First-principles data

## Rh$_2$SrP$_2$ (I4/mmm, no. 139)
DFT (r2SCAN) results
hyperbolic window width ΔE: 0.00 eV
C*$_{ab}$: 6
lightness in CIE L*a*b* colour space: 69
colour coordinate a*: 5
colour coordinate b*: 3
smallest eigenvalue of the plasma frequency tensor: 3.91 eV

## YRbS$_2$ (R$\bar{3}$m, no. 166)
mBJ results
calculated band gap E$_g$: 3.35 eV
lab value: YRbS2 (R-3m): band gap = 4.04 eV (doped, band edge in photoluminescence excitation)

## UCaF$_6$ (Amm2, no. 38)
r2SCAN+U results
crystallographic density D$_x$: 6.49 g cm⁻³

## Cu$_3$PSe$_3$S (Pmn2$_1$, no. 31)
hybrid DFT (HSE06) results
calculated minimum direct band gap: 1.43 eV

## In$_2$Te$_3$ (Imm2, no. 44)
r2SCAN with spin-orbit coupling results
α$_R$ (VBM, r2SCAN): 0.42 eV Å
ΔE$_{valley}$ (VBM, r2SCAN): 0.000 meV

## MoLiRb$_5$O$_6$ (P$\bar{4}$2m, no. 111)
DFT (r2SCAN) results
volume per atom: 26.4 Å^3/atom

## ordered YCI$_{0.5}$Br$_{0.5}$ (Cm, no. 8), two-dimensional structure, 2-layer
PBE+D3(BJ) results
remark: doubtful
energy of cleavage: 0.25 J/m^2

## Zn$_3$Ni$_4$Ti (Im$\bar{3}$m, no. 229)
DFT-PBE results
magnetization M: 0.00 Bohr magnetons per atom

## Re3SiAs6 (I4/mmm)
hybrid DFT (HSE06) results
calculated band gap E$_g$: 0.54 eV

## GaInZnTe$_4$ (C2, no. 5)
DFT-PBEsol results
volume per atom: 31.1 Å^3/atom

## Cu$_2$BaSe$_2$ (I4/mmm, no. 139), (001) in-plane biaxial strain of -1%
DFT (r2SCAN) results
lattice constant a: 4.000 Å
unit-cell parameter c: 13.29 Å
crystallographic density D$_x$: 6.593 g cm⁻³
average distance from each atom to its closest neighbor: 2.673 Å
shortest Se–neighbor distance in the first coordination shell: 2.499 Å
maximum first-shell bond length around selenium: 2.499 Å
lab value: unstrained Cu2BaSe2 (I4/mmm): a = 4.04 Å

## HfWVC3 (P3m1)
DFT (r2SCAN) results
average DOS within approximately ±0.2 eV of the Fermi level: 0.396 states/eV per atom